Calculated properties

Task: estimate the r2SCAN+rVV10 result for rhombohedral K4HgP2 (potassium mercury phosphide) in No. 166.
Answer: shortest Hg–P distance 2.39 angstrom and shortest K–P distance 3.20 angstrom

Q: What does r²SCAN give for orthorhombic NbFeAs (niobium iron arsenide) in No. 62 (remark: metallic, and in good metals electrons carry most of the heat)?
A: The B/G is 2.28, the longitudinal speed of sound is 5.55 km/s, the transverse elastic wave velocity vt is 2.92 km/s, the average sound velocity is 3.27 km/s, the θD is 397 K and the κ_min is 1.1 W/m·K.

Q: What does r²SCAN give for cubic VCoIrZn intermetallic in No. 216?
A: The V 3d orbital occupancy per atom is 4.0, the mean energy of the filled vanadium 3d states measured from the Fermi level is -2.65 eV, the Co 3d orbital occupancy per atom is 7.8, the mean energy of the filled cobalt 3d states measured from the Fermi level is -2.41 eV, the Ir 5d orbital occupancy per atom is 8.2 and the mean energy of the filled iridium 5d states measured from the Fermi level is -3.57 eV.

Q: What does PET-OMAD-S (machine-learned potential) give for W8NbMo in P-1 (-4.5% biaxial strain in the (001) plane, other dimensions held)?
A: The E(ε) − E(0) is 140.7 meV/atom and the mean biaxial stress (tension positive) is -35.45 GPa.

Q: What does PET-OMAD-S (machine-learned potential) give for a neutral vacancy on the Sn sublattice (V_Sn) in triclinic Sn2Si5CGe6 in No. 1 (relative to the pure elements, supercell of 42 atoms)?
A: The defect formation energy is 2.51 eV.

Task: estimate the r²SCAN result for monoclinic LaNiAl11 intermetallic in No. 12.
Answer: La 5d orbital occupancy per atom 2.5, mean energy of the filled lanthanum 5d states measured from the Fermi level -2.75 eV, La 4f orbital occupancy per atom 0.2, mean energy of the filled lanthanum 4f states measured from the Fermi level -1.19 eV, Ni 3d orbital occupancy per atom 8.9 and mean energy of the filled nickel 3d states measured from the Fermi level -2.55 eV

Task: estimate the HSE06 + spin-orbit coupling result for electron carriers in monoclinic Mg7Si8O24 in No. 12.
Answer: maximum power factor divided by relaxation time at room temperature 4.0 ×10¹⁰ W/(m K² s), maximum power factor divided by relaxation time at 600 K 2.9 ×10¹⁰ W/(m K² s) and maximum power factor divided by relaxation time at 900 K 2.2 ×10¹⁰ W/(m K² s)

Task: estimate the r²SCAN result for Ti4PtIn in C2/m.
Answer: mean atomic volume 17.1 Å³ per atom

Q: What does r²SCAN give for cubic MgZrIrAl intermetallic in No. 216?
A: The centre of the most intense infrared absorption band is 150 cm^-1, the highest infrared intensity among the vibrational modes is 1546 km/mol, the total infrared absorption intensity is 1693 km/mol and the maximum polar LO phonon wavenumber is 339 cm^-1.

Q: What does MACE-MPA-0 (machine-learned potential) give for Al3B2P3N2 in R3m?
A: The lowest optical phonon frequency at Γ (imaginary shown as negative) is -287.7 cm^-1.

Q: What does r²SCAN give for Sc3S2 in R-3m?
A: The compression modulus is 89 GPa.

Q: What does r²SCAN give for BaNi3Au2 in P6/mmm?
A: The absorption cross section per particle volume (C_abs/V) for a small sphere immersed in water, 400 to 700 nm is 18 μm²/μm³ and the absorption cross section per particle volume (C_abs/V) for a small sphere immersed in water, 700 to 1350 nm is 5.4 μm²/μm³.

Task: estimate the LDA result for Ca2S5O in C2.
Answer: calculated energy band gap 0.19 eV

Task: estimate the Boltzmann equation in r2SCAN result for tetragonal BaTeO3 (barium tellurite) in No. 76 (temperature: 300).
Answer: ⟨Γ/ω⟩ (phonon BTE, r2SCAN, 300 K) 21.98 %

Q: What does r²SCAN give for Fe2MnGe in P4/mmm?
A: The mean atomic volume is 12.3 Å³ per atom.

Q: What does r2SCAN+rVV10 shifted to the HSE06 gap give for orthorhombic Cr2S2BrCl in No. 25?
A: The refractive index at 589 nm for light polarized along a is 2.79, the refractive index nb at 589 nm is 4.09 and the index of refraction for c-polarized light (589 nm) is 2.53.

Q: What does r²SCAN give for the (10-11) surface plane of hexagonal HfIrSn intermetallic in No. 189?
A: The surface formation energy is 1.47 J m⁻².

Q: What does r²SCAN give for orthorhombic Mg2LaPd intermetallic in No. 63?
A: The unit-cell parameter a is 4.356 angstrom, the b lattice parameter is 10.48 angstrom, the cell parameter along the c axis is 8.338 angstrom, the density is 5.131 g/cc, the mean nearest-neighbor separation is 2.848 angstrom and the shortest interatomic distance is 2.812 angstrom.

Task: estimate the r2SCAN+rVV10 result for Ca2ZnSb2 in Ibam (at 300 K).
Answer: percentage ratio of third-order to harmonic forces under classical thermal sampling 21, four-phonon share of heat-carrying phonon scattering in per cent 7 and percentage contribution of tunneling to thermal conductivity 6

Task: estimate the HSE result for ilmenite-type magnesium metastannate.
Answer: calculated smallest direct band-gap energy Eg,dir 4.82 eV, calculated band gap with SOC 4.59 eV, density 5.64 g/cc and energy relative to competing phases 15 meV/atom
As measured, MgSnO3 (phase not stated) has an optical gap of 3.38 eV (film, direct allowed, spray-deposited from 1:1 Mg:Sn solution, annealed at 500 C, Tauc plot).

Task: estimate the DD-RSH-CAM result for F on O's site in B-Nb2O5 in C2/c (site 8f at 0.11 0.45 0.97) (remark: further charges may be stable).
Answer: zero-phonon energy for hole capture at a centre of charge 0 4.09 eV, reorganization energy for hole capture by the q = 0 defect 0.95 eV, mean phonon energy Eph for capture of a hole by the 0 charge state 93 meV, lower-bound Huang-Rhys factor for capture of a hole by the defect with charge 0 10.2, classical nonradiative hole-trapping barrier (defect charge 0 before capture) 2.61 eV and Eem (radiative h⁺ capture, initial charge 0) 3.14 eV

Q: What does r²SCAN give for hexagonal YbPt3Ga2 intermetallic in No. 191?
A: The ρ × λ (worst axis) is 38.9 ×10⁻¹⁶ Ω m².

Q: What does r²SCAN give for Cu2O in Fm-3m (no spin)?
A: The mean atomic volume is 11.0 Å³ per atom.
When Cu2O (Pn-3m) is measured, the volume is 12.96 Å³/atom (diffraction).

Task: estimate the r2SCAN with HSE06's opening result for an a-SiO2/mostly crystalline HfO2 interface with a layer of Dy oxide at a coverage of 10.9×10¹⁴ cations/cm² (remark: a learned potential made the glass; this method failed its lab check; 4f levels left out).
Answer: calculated energy gap of the slab 4.933 eV